{"formula": "Th6Cd7", "sg": "Pbam, No. 55", "xc": "r²SCAN", "theoretical E_gap [eV]": 0.00}
{"formula": "Rb2HOCl", "sg": "P2_1/m, No. 11", "xc": "HSE06", "theoretical E_gap [eV]": 5.13}
{"formula": "La2Ru2Ir2As3P", "sg": "C2, No. 5", "xc": "r²SCAN", "theoretical E_gap [eV]": 0.00}
{"formula": "Co3O2F4", "sg": "P2_1/c, No. 14", "xc": "HSE06", "theoretical E_gap [eV]": 2.51}
{"formula": "In4Al5GaAs8Bi2", "sg": "C2", "xc": "HSE06", "theoretical E_gap [eV]": 0.71}
{"formula": "cubic perovskite BaNbO3", "sg": "Pm-3m, No. 221", "xc": "WC", "theoretical E_gap [eV]": 0.00}
{"formula": "Ca3Al3Sn2SbO14", "sg": "P321, No. 150", "xc": "HSE06", "theoretical E_gap [eV]": 4.46}
{"formula": "In2SnSe4", "sg": "Fddd, No. 70", "xc": "HSE06", "theoretical E_gap [eV]": 1.79}
{"formula": "Ac4AuI5", "sg": "C2/m, No. 12", "xc": "r2SCAN+rVV10", "theoretical E_gap [eV]": 0.00}
{"formula": "C10H16N4O5", "sg": "C2/c, No. 15", "xc": "HSE06", "theoretical E_gap [eV]": 4.92}
{"formula": "La2Cu2Ga", "sg": "P4/mbm, No. 127", "xc": "HSE06", "theoretical E_gap [eV]": 0.00}
{"formula": "Si2S3", "sg": "R-3, No. 148", "xc": "HSE06", "theoretical E_gap [eV]": 3.34}
{"formula": "HfP2Se7", "sg": "C2/m, No. 12", "xc": "r2SCAN+rVV10", "theoretical E_gap [eV]": 1.23}
{"formula": "InGaAl2P4", "sg": "Amm2", "xc": "HSE06", "theoretical E_gap [eV]": 2.17}
{"formula": "wurtzite-stannite Cu2CdSnS4", "experiment": "Cu2CdSnS4 (tetragonal, I-42m): band gap 1.38 eV", "xc": "HSE06", "theoretical E_gap [eV]": 1.14}
{"formula": "WFe3Si2", "sg": "P4/mmm, No. 123", "case": "at a pressure of 6 GPa", "xc": "vdW-DF2", "theoretical E_gap [eV]": 0.00}
{"formula": "C13H11BrN2O3S", "sg": "P21", "xc": "HSE06", "theoretical E_gap [eV]": 2.95}
{"formula": "AgAs", "sg": "P-3m1, No. 164", "xc": "HSE06", "theoretical E_gap [eV]": 0.00}
{"formula": "K4CeDy3S8", "sg": "R-3m, No. 166", "xc": "HSE06", "remark": "4f levels left out", "theoretical E_gap [eV]": 2.81}
{"formula": "Li3In(PO4)2", "sg": "C2/m, No. 12", "xc": "HSE06", "theoretical E_gap [eV]": 5.59}
{"formula": "Nb2RhCo", "sg": "P4/mmm", "case": "(110) surface, 5.9 Å film", "xc": "HSE06", "theoretical E_gap [eV]": 0.00}
{"formula": "SrAg2Se2", "sg": "R-3m, No. 166", "xc": "HSE06", "theoretical E_gap [eV]": 0.82}
{"formula": "InAlGa2Sb4", "sg": "I-4, No. 82", "xc": "PBEsol", "theoretical E_gap [eV]": 0.26}
{"formula": "AgGaS2", "sg": "P3m1, No. 156", "experiment": "AgGaS2 (chalcopyrite, I-42d): band gap 2.7 eV (298 K)", "xc": "B3LYP", "theoretical E_gap [eV]": 2.12}
{"formula": "C22H14", "sg": "P2_1, No. 4", "experiment": "optical gap 3.2 eV (20 K, transmission EELS)", "xc": "HSE06", "theoretical E_gap [eV]": 2.97}
{"formula": "TiS2", "sg": "Pca2_1, No. 29", "experiment": "TiS2 (CdI2 type, P-3m1): band gap 0.3 eV (single crystal)", "xc": "PBEsol", "theoretical E_gap [eV]": 0.22}
{"formula": "V8Ir", "sg": "I4/mmm", "xc": "HSE06", "theoretical E_gap [eV]": 0.00}
{"formula": "SrSc2F8", "sg": "C2/m", "xc": "DD-RSH-CAM with spin-orbit coupling", "theoretical E_gap [eV]": 11.95}
{"formula": "V4MoSe10", "sg": "R3m", "xc": "HSE06", "theoretical E_gap [eV]": 0.28}
{"formula": "Ba16Sr7PtU8O48", "sg": "I4/mmm", "xc": "HSE06", "theoretical E_gap [eV]": 2.85}
{"formula": "Pt2InSe3", "sg": "P-3m1", "xc": "HSE06", "theoretical E_gap [eV]": 0.00}
{"formula": "Hg(AsF6)Br", "sg": "P1", "xc": "HSE06", "theoretical E_gap [eV]": 3.08}